Computed values

Crystal; Symmetry; System; Functional; Remark; Result; experiment
ZnSiAs2; P-42c, #112; -; a calculation of effective masses (r2SCAN on HSE06's structure, without spin-orbit coupling); -; "energy separation between the VBM and the opposite-spin valence band edge 0.00 eV; direction-averaged effective mass of electrons or holes, whichever is heavier (r2SCAN) 0.34 m_e"; -
NaSbS2; C2, #5; -; HSE; -; calculated E_gap 1.88 eV; NaSbS2 (C2/c): optical gap = 1.73 eV (at room temperature, by diffuse reflectance, on a powder)
HfSiC2; P3m1; -; WC; -; average volume per atom 13.1 Å^3/atom; -
D019 Ti3In; P63/mmc, #194; -; LDA (VWN); doubtful; mean density of states in a window of roughly ±0.2 eV centred on EF 0.919 states/eV per atom; -
Pr2Zn17; R-3m, #166; -; GGA-PBE; 4f moments left out; net spin moment 0.00 μ_B/atom; -
CsCu2P4; I4/mmm; -; r²SCAN; -; "mass density 4.64 g/cc; decomposition energy (negative if stable) 22 meV per atom; cohesive energy of the solid 3.45 eV atom⁻¹; N(EF) 0.17 per eV per atom"; -
TiNbO4; I-4m2, #119; -; GGA-PBE; -; largest single-site spin moment (m_max) 0.452 μB; -
SrPd2Si2; I4/mmm, #139; wavelength: 633, thickness: 10; PBE, from the optical spectrum; -; Drude plasma energy ħω_p 5.21 eV; -
Li3Al2; R-3m; on the lattice of Li3In2; revPBE; -; mean density of states in a window of roughly ±0.2 eV centred on EF 0.220 states/eV per atom; -
LiCa3Ag2Pb3; P-6m2, #187; -; r²SCAN; -; net spin moment 0.00 μ_B/atom; -
Zr5Os; C2/m, #12; -; r²SCAN; -; average volume per atom 21.2 Å^3/atom; -
TiWP2; Imm2; -; r²SCAN; -; "energy width of the hyperbolic regime 0.00 eV; CIELAB chroma C*ab 4; lightness L* 77; a* (+ red, − green) -1; yellowness (b*) 4; minimum principal-axis plasma energy ħω_p,min 0.99 eV"; -
CaMgGe2N4; I-4, #82; -; HSE; -; calculated E_gap 3.60 eV; -
hcp Re; -; at 10 GPa; GGA-PBEsol; -; ρλ figure of merit for c-axis transport 4.397 10⁻¹⁶ Ω m²; -
MgNi4P2; P42/mnm, #136; (211) slab; RPBE; -; "Ead of H using RPBE -0.44 eV; RPBE adsorption energy of CH3 0.42 eV; relative adsorption energy Ead(H) − Ead(CH3) at the RPBE level -0.86 eV"; -
CrSeBr; I41md, #109; -; r2SCAN+rVV10; -; conduction-band effective mass 0.78 m_e; -
TiRh3; Pm-3m, #221; -; BLYP; doubtful: it includes the strain energy of another functional's geometry; enthalpy of formation -0.57 eV atom⁻¹; -
RuCu2Al; Fm-3m, #225; -; GGA-PBEsol; -; min. optical phonon freq. at Γ (imag. as negative) 183.8 1/cm; -
β-cristobalite SiO2; I-42d, #122; -; revPBE; -; average volume per atom 14.7 Å^3/atom; SiO2 (P3221): volume = 12.56 Å³/atom (diffraction)
YLu3Pt4Sb4; P-43m, #215; -; optB88-vdW; doubtful: it includes the strain energy of another functional's geometry; enthalpy of formation -1.12 eV atom⁻¹; -
CuIn5Se8; P-42m, #111; -; r2SCAN+rVV10; -; calculated smallest direct gap 0.48 eV; CuIn5Se8 (P-42m): band gap = 1.32 eV (film)
ScInN2; R-3m; (11-20) surface, 9.8 Å film; MACE-MPA-0 (machine-learned potential); -; γ_surf 1.57 J m⁻²; -
SrPd2GaAl; I4mm, #107; -; r²SCAN; -; "mass density 6.49 g/cc; cohesive energy of the solid 4.02 eV atom⁻¹; N(EF) 0.50 per eV per atom"; -
Ce2ThO6; P-3m1, #164; -; r²SCAN; -; "mass density 8.11 g/cc; decomposition energy (negative if stable) 7 meV per atom; cohesive energy of the solid 7.31 eV atom⁻¹"; -